Simulation summary

According to GGA-PBE, a slab model of the (010) surface of CoTe2 (ca. 9 Å thick) has a DOS within ~0.2 eV of EF of 0.625 states/eV per atom.
According to GGA-PBEsol, ordered Ba0.75Sr0.25Cl2 (Pm-3m, #221) has a low-frequency dielectric constant of 8.
According to GGA-PBEsol, NaCaVO4 (Cmcm, #63) has a low-frequency dielectric constant of 13. Experiment gives it a static permittivity of 9.9 (polycrystal, 94.6% dense, Hakki-Coleman resonator).
According to r²SCAN, Ce2AuN2Br (P21/m, #11) has a calculated density of 8.33 g cm⁻³ and a cohesive energy per atom of 5.26 eV atom⁻¹.
According to r2SCAN, of the electrons alone, at long wavelengths, K2NiF4-type Ca2GeO4 has a refractive index n of 1.917 and a birefringence of 0.019.
At the GGA-PBE level, Ni3Si (Pm-3m) shows a Fermi velocity averaged over the Fermi surface of 1.633 10⁵ m/s.
At the r²SCAN level, L12 MnPt3 (Pm-3m, #221) shows a transport spin polarisation Pt of 26 %, a smallest principal value of the plasma frequency tensor of 6.19 eV, a maximum plasma frequency over all directions of 6.19 eV, a resistivity–MFP product of 7.9 10⁻¹⁶ Ω m², a ρλ along the best axis of 7.9 10⁻¹⁶ Ω m² and a ρ × λ (worst-case axis) of 7.9 10⁻¹⁶ Ω m².
At the VASP (HSE06 single points, Freysoldt) level, threefold-coordinated oxygen vacancy adjacent to Ta and Al in polar HfO2 at Δμ(O) = −4 eV shows a trap depth Et for the first electron of 2.45 eV, an optical ionisation energy of the first captured electron of 3.62 eV, a correlation energy (U) of 0.529 eV and a BE of 0.706 eV.
At the r2SCAN+rVV10 level, ZrSeS2 (Pm, #6) shows a calculated density of 4.46 g cm⁻³, an energy above the lowest-energy combination of other phases of 3 meV/atom and a cohesive energy per atom of 5.09 eV atom⁻¹.
According to r²SCAN, PrNi5 (P6/mmm, #191) (remark: 4f moments left out) has a magnetization M of 0.3 Bohr magnetons per atom.
At the HSE level, CsLiSe (P213) shows a calculated Eg^dir of 3.57 eV.
According to r2SCAN, with a core hole, SbNTeO7 (C2, #5) (element: O) has a mean O 1s core-level binding energy from core-hole calculations of 529.07 eV.